First-principles data

Task: estimate the r2SCAN+rVV10 result for Br7 Ge2 Tl3 [I4/mmm, No. 139] (remark: has imaginary modes; without LO-TO splitting).
Answer: top zone-centre optical mode 166 cm^-1

Task: estimate the r2SCAN meta-GGA result for Al1 Ga3 [Imm2, No. 44].
Answer: hyperbolic window width 0.00 eV and ⟨ε2^inter⟩ (800–2500 nm) 86

Q: What does MEAM (force field) give for B19 TiPt [Pmma, No. 51]?
A: The lowest zone-center optical phonon frequency (negative if imaginary) is 95.42 cm^-1.

Q: What does r2SCAN+rVV10 give for Br4 Rb1 Tm1 [C2/c, No. 15]?
A: The formation energy is -2.06 eV atom⁻¹.

Task: estimate the r2SCAN meta-GGA result for Ni4 Ti3 Zn1 [R-3m, No. 166].
Answer: real permittivity ε′ at 633 nm 7.6 and imaginary relative permittivity (2nk) at 633 nm 13

Task: estimate the r2SCAN+rVV10 result for Fm-3m TaC(100) on Pnma SnS(100).
Answer: shortest distance across the interface 2.59 Å and potential step due to the interface dipole 0.14 eV

Q: What does DFT (PBEsol) give for O5 Sr2 Y2 [P4/mmm, No. 123] (on the lattice of Sr2Sc2O5) (remark: doubtful)?
A: The hole eff. mass (directional harmonic avg.) is 1.324 m₀.

Task: estimate the r2SCAN meta-GGA result for Al4 Hf1 Rh5 [P4/mmm, No. 123].
Answer: reflectance at 450 nm 44 %, reflectance at 550 nm 49 %, reflectance at 633 nm 55 % and reflectance at 650 nm 56 %

When F6 Ge1 Li2 (P321) is measured, the volume is 10.48 Å³/atom (diffraction).
Q: What does r2SCAN meta-GGA give for F6 Ge1 Li2 [P4_2/mnm, No. 136]?
A: The volume per atom is 10.1 Å3/atom.

Q: What does r2SCAN+SOC give for As1 Rh1 Ti1 [F-43m, No. 216] (remark: The undoped crystal's own electrons and holes change the coefficient by 10 μV/K or more up to 10¹⁸ per cm³ at 900 K, and the second set's often at heavier doping and lower temperature too. Those values hang on the gap, and on giving electrons and holes the same relaxation time. r2SCAN usually makes a gap too narrow. HSE06 gives these bands a gap of 1.59 eV)?
A: The intrinsic thermopower at 600 K is -78 μV/K and the intrinsic thermopower at 900 K is 60 μV/K.

Q: What does WC give for Ag1 Ga1 O1 S1 [P2_1/c, No. 14]?
A: The calculated lowest direct bandgap is 0.690 eV.

Task: estimate the r2SCAN meta-GGA result for Al1 Bi2 O6 Y1 [R3, No. 146].
Answer: magnetic moment per atom 0.00 Bohr magnetons per atom

Q: What does r2SCAN meta-GGA give for B1 La2 Pd6 Sn1 [R-3m, No. 166]?
A: The absolute value of the nuclear quadrupole coupling constant of palladium is 165 MHz, the highest Pd NQR frequency is 48.2 MHz, the principal component of the electric field gradient at the tin site is -10.3 ×10²¹ V/m², the asymmetry parameter η of the Sn EFG tensor is 0.00, the principal component of the electric field gradient at the boron site is -0.08 ×10²¹ V/m² and the asymmetry parameter η of the B EFG tensor is 0.00.

Q: What does r2SCAN meta-GGA give for Au1 N1 Ti2 [P6_3/mmc, No. 194]?
A: The λ at the reflectance dip is 630 nm and the reflectivity at the dip wavelength is 50 %.

Task: estimate the r2SCAN meta-GGA result for Cr1 Mn2 Na3 Se6 [C2/m, No. 12].
Answer: Mn atomic magnetic moment μ(Mn) 4.01 Bohr magnetons and Cr atomic magnetic moment μ(Cr) 2.95 Bohr magnetons

Task: estimate the r2SCAN meta-GGA result for Ge1 Si2 Ti3 Zr3 [P-62m, No. 189].
Answer: Zr 4d electron count per atom (filled states) 3.2, occupied Zr 4d band center relative to the Fermi level -1.57 eV, Ti 3d electron count per atom (filled states) 2.9, occupied Ti 3d band center relative to the Fermi level -1.27 eV, Ge 4s electron count per atom (filled states) 1.3 and occupied Ge 4s band center relative to the Fermi level -9.08 eV

Q: What does DFT (PBEsol) give for Nb2 Ni1 Si2 [Immm, No. 71]?
A: The speed of sound (longitudinal, polycrystalline) is 7.428 km/s, the transverse elastic wave velocity in the polycrystal is 4.331 km/s and the Debye temperature ΘD from the average sound velocity is 593.9 K.

Task: estimate the r2SCAN+rVV10 shifted to the HSE06 gap result for Ce2 K2 Np1 S6 [C2/m, No. 12].
Answer: n(589 nm, E ⊥ ab) 1.97, index of refraction for a-polarized light (589 nm) 2.58 and index of refraction along b at a wavelength of 589 nm 2.58

When unstrained Bi2Te1.5S1.5 (alloy, R-3m) is measured, the band gap is 0.2 eV (ARPES at 10-80 K).
Task: estimate the HSE06+D3(BJ) result for Bi4 S3 Te3 [Pmn2_1, No. 31] (+0.75% shear strain between [010] and [100]).
Answer: calculated lowest direct bandgap 1.254 eV

Q: What does r2SCAN meta-GGA give for Rh2AlSi [Cmcm]?
A: The average QTAIM atomic volume of Rh is 18.8 Å^3, the average QTAIM atomic volume of Al is 5.9 Å^3 and the average QTAIM atomic volume of Si is 10.3 Å^3.

Q: What does r2SCAN meta-GGA give for an Au1 Ba1 Pt1 Sn2(001) slab [P4/nmm, No. 129] (outermost layer half a layer of Au, subsurface Sn)?
A: The WF is 4.36 eV.

Q: What does r2SCAN+SOC give for Si2 Te1 [Cmcm, No. 63] (remark: The undoped crystal's own electrons and holes change the coefficient by 10 μV/K or more up to 10²⁰ per cm³ at 300 K, up to 10²⁰ at 600 K and up to 10²⁰ at 900 K, and the second set's often at heavier doping and lower temperature too. Those values, of which some even have their sign reversed, hang on the overlap, and on giving electrons and holes the same relaxation time. r2SCAN can close a real gap. HSE06 gives these bands a gap of 0.05 eV)?
A: The intrinsic thermopower at room temperature is 11 μV/K and the intrinsic thermopower at 900 K is -23 μV/K.

In experiments on Br1 N1 Zr1 (Pmmn), the volume is 21.37 Å³/atom (diffraction).
Q: What does rev-vdW-DF2 give for Br1 N1 Zr1 [R-3m, No. 166]?
A: The volume per atom is 18.8 Å3/atom.

Task: estimate the SevenNet-0 (machine-learned potential) result for an Au1 Bi1 O2(010) slab [P2_1/m, No. 11] (10.9 Å film).
Answer: surface energy per unit area 0.36 J/m²